{"formula": "IrPTe", "sg": "Pbca", "case": "V_Te defect", "xc": "DD-RSH-CAM", "charge-state transition level (+/2+) referenced to the VBM [eV]": 0.42, "charge-state transition level (+/2+) under the CBM [eV]": 0.91, "charge-state transition level (0/+) referenced to the VBM [eV]": 0.68, "donor ionization energy (0/+) [eV]": 0.66, "acceptor ionization energy (-/0) [eV]": 0.79, "charge-state transition level (-/0) under the CBM [eV]": 0.55}
{"formula": "Cs2CrIF6", "sg": "I4/mmm", "xc": "r²SCAN+U", "absolute value of the nuclear quadrupole coupling constant of chromium [MHz]": 35.3, "highest pure quadrupole resonance frequency of chromium [MHz]": 17.7, "EFG tensor eigenvalue Vzz for I [×10²¹ V/m²]": 240, "EFG asymmetry (I)": 0.00, "absolute value of the nuclear quadrupole coupling constant of iodine [MHz]": 4000, "highest pure quadrupole resonance frequency of iodine [MHz]": 1200}
{"formula": "Lu15ScO24", "sg": "C2", "xc": "DFT-r2SCAN", "bulk modulus K [GPa]": 164}
{"formula": "CdS (cadmium sulphide)", "sg": "P42/mnm", "case": "evaluated at temperature T = 300 K", "experiment": "CdS (P63mc): thermal conductivity 20 W/(m K) (283 K, handbook value)", "xc": "r²SCAN+rVV10", "lattice thermal conductivity κL [W/mK]": 4.4, "κ_lat without phonon-isotope scattering [W/mK]": 4.5, "lattice contribution to the thermal conductivity with 100 nm grains [W/mK]": 3.1, "lattice contribution to the thermal diffusivity [mm²/s]": 3.0, "isochoric heat capacity per unit volume [MJ/(m³ K)]": 1.46, "specific-heat-weighted anharmonic phonon linewidth in percent of frequency": 2.0}